First-principles data

PBEsol run on Cs₂PtI₂Br₂ [Pmm2] (remark: without LO-TO splitting) finished: top zone-centre optical mode = 211 1/cm
PBEsol run on PbCdSeTe [R3m] (remark: without LO-TO splitting) finished: top zone-centre optical mode = 131 1/cm
PBEsol run on CsGeSbI₆ [P312] (remark: without LO-TO splitting) finished: top zone-centre optical mode = 166 1/cm
r2SCAN run on Mg₃Ta₂O₈ (magnesium tantalum oxide) [C2/c] (remark: without LO-TO splitting) finished: top zone-centre optical mode = 838 1/cm
PBEsol run on Ru-Al compound RuAl₇ [Pmmm] (remark: without LO-TO splitting) finished: top zone-centre optical mode = 422 1/cm
r2SCAN run on Hf₂Ge (hafnium germanide) [I4/mcm], (001) biaxial strain, ε = -2% (remark: without LO-TO splitting) finished: top zone-centre optical mode = 255 1/cm
HSE06 run on Ba-Sr-Zn compound BaSr₃Zn₂ [P4mm], uniaxial strain ∥ [001]: -1% (remark: without LO-TO splitting) finished: top zone-centre optical mode = 109 1/cm
r2SCAN run on Rb₂ThF₆ (rubidium thorium fluoride) [P6̄2m] (remark: without LO-TO splitting) finished: top zone-centre optical mode = 442 1/cm
PBEsol run on CaZn5O6 [P31m] (remark: without LO-TO splitting) finished: top zone-centre optical mode = 574 1/cm
r2SCAN run on MgSn(PO₄)₂ [C2/m] (remark: without LO-TO splitting) finished: top zone-centre optical mode = 1244 1/cm
r2SCAN run on monoclinic neodymium aluminum borate [C2/c] (remark: without LO-TO splitting) finished: top zone-centre optical mode = 1410 1/cm [measured: NdAl3(BO3)4 (R32): highest zone-centre phonon 1367 cm⁻¹ (powder, IR absorption in KBr)]
PBEsol run on NbPt [Amm2], +0.5% uniaxial strain along [001] (remark: without LO-TO splitting) finished: top zone-centre optical mode = 221 1/cm
r2SCAN+rVV10 run on HgCdTe₂ (mercury cadmium telluride) [I4̄2d] (remark: without LO-TO splitting) finished: top zone-centre optical mode = 153 1/cm
PBEsol run on Hf-Zr-Rh compound Hf₂ZrRh [P4/mmm], uniaxial strain ∥ [110]: +1.6% (remark: without LO-TO splitting) finished: top zone-centre optical mode = 189 1/cm
r2SCAN run on Ag₃In₂(PO₄)₃ [C2/c] (remark: without LO-TO splitting) finished: top zone-centre optical mode = 1132 1/cm
BEEF-vdW run on Cu-Al compound CuAl [Pm3̄m], (001) biaxial strain, ε = +0.8% (remark: doubtful: the k-mesh, or the interpolation on it, may be too coarse; without LO-TO splitting) finished: top zone-centre optical mode = 251 1/cm
MACE-MPA-0 (machine-learned potential) run on Ti-Zn-Cd compound Ti₃Zn₂Cd [Cmmm], same cell size and shape as Ti₃Zn₂Ga (remark: without LO-TO splitting) finished: top zone-centre optical mode = 265 1/cm
PET-OMat-S+D3(BJ) (machine-learned potential) run on OF2 [I41/amd], at 1 GPa (remark: without LO-TO splitting) finished: top zone-centre optical mode = 950 1/cm
PET-OMat-S (machine-learned potential) run on Nb3W5 [Im-3m] (remark: without LO-TO splitting) finished: top zone-centre optical mode = 257 1/cm
PET-OMAD-S (machine-learned potential) run on MoNbAs₃ (molybdenum niobium arsenide) [C2/m] (remark: without LO-TO splitting) finished: top zone-centre optical mode = 286 1/cm
r2SCAN+U run on Cu2NiSnO4 [P2/m] (remark: without LO-TO splitting) finished: top zone-centre optical mode = 697 1/cm
r2SCAN run on Ba3SrRu2O9 [C2/c] (remark: without LO-TO splitting) finished: top zone-centre optical mode = 778 1/cm
r2SCAN run on Cs₂RuF₆ (cesium ruthenium fluoride) [P3̄m1] (remark: without LO-TO splitting) finished: top zone-centre optical mode = 583 1/cm
r2SCAN run on Gd₂OS₂ [P2₁/c] (remark: without LO-TO splitting) finished: top zone-centre optical mode = 500 1/cm
HSE06 run on Cu₄Al₃GaGe₄ (copper aluminum gallium germanide) [I4mm] (remark: without LO-TO splitting) finished: top zone-centre optical mode = 316 1/cm
HSE06 run on BaHgSbH [P4/nmm], same cell size and shape as BaHgAsH (remark: doubtful: it relaxed to a cell whose proportions differ from the given one's by over 8%; without LO-TO splitting) finished: top zone-centre optical mode = 806 1/cm
MACE-MPA-0 (machine-learned potential) run on Mg₂Hg₂Se₃Te [R3m], (112̄0) biaxial strain, ε = -2% (remark: without LO-TO splitting) finished: top zone-centre optical mode = 294 1/cm
MACE-MPA-0 (machine-learned potential) run on Z phase (TaCrN), (001) biaxial strain, ε = -1.5% (remark: without LO-TO splitting) finished: top zone-centre optical mode = 433 1/cm
PBEsol run on Li₃NbS₃Te [R3m], (0001) biaxial strain, ε = +2% (remark: without LO-TO splitting) finished: top zone-centre optical mode = 472 1/cm
PBEsol run on full-Heusler TiFe₂Sn, under +1.8% shear between [001] and [110] (remark: without LO-TO splitting) finished: top zone-centre optical mode = 275 1/cm
PET-OMat-S (machine-learned potential) run on Al-Zn compound AlZn₃ [R3̄m], (0001) biaxial strain, ε = -3% (remark: without LO-TO splitting) finished: top zone-centre optical mode = 240 1/cm
r2SCAN run on CaAlO(BO₃) [Ccc2] (remark: without LO-TO splitting) finished: top zone-centre optical mode = 1383 1/cm